First-principles data

* LaAgTe2 (space group P-421m): HSE computed energy band gap 1.64 eV
* orthorhombic Nb₂LaCaO₃N₃ (space group #26): HSE computed energy band gap 2.87 eV
* rhombohedral InFeO₃ (space group #148): r2SCAN+U computed energy band gap 2.46 eV
* Ba0.5Sr1.5CuO3 (space group Immm), random alloy: HSE computed energy band gap 2.97 eV
* orthorhombic InBaCsF₆ (space group #74): HSE computed energy band gap 6.66 eV
* monoclinic ScCsSiS₄ (space group #11): HSE computed energy band gap 3.00 eV
* monoclinic Pt₂Ca₅ (space group #15): r²SCAN computed energy band gap 0.00 eV
* beta-Ga2O3 (space group C2/m), -0.8% uniaxial strain along [100]: PBE0 computed energy band gap 4.83 eV; vs observed: unstrained Ga2O3 (beta, monoclinic, C2/m): band gap = 4.85 eV
* triclinic Cd₃ZnMg₂O₆ (space group #1): DFT-LDA computed energy band gap 0.73 eV
* rhombohedral SrGa₂O₇B₂ (space group #167): HSE computed energy band gap 5.75 eV
* orthorhombic MgCa₂P₂ (space group #36): GW (G0W0@r2SCAN) computed energy band gap 2.63 eV
* monoclinic NaH₃Se₂O₆ (space group #14): HSE computed energy band gap 5.74 eV; vs observed: optical gap = 4.9 eV (single crystal, 298 K, approximate value, optical absorption edge)
* monoclinic Re₃WP₆Sb₂ (space group #8): HSE computed energy band gap 0.00 eV
* orthorhombic FeB₄: HSE computed energy band gap 0.00 eV; vs observed: band gap = 0 eV (a metal, no gap)
* B2NAs (space group P-4m2), +1.6% uniaxial strain along [001]: HSE computed energy band gap 0.70 eV
* tetragonal Zr₂HfSiO₈ (space group #121), at 10 GPa: rVV10 computed energy band gap 4.15 eV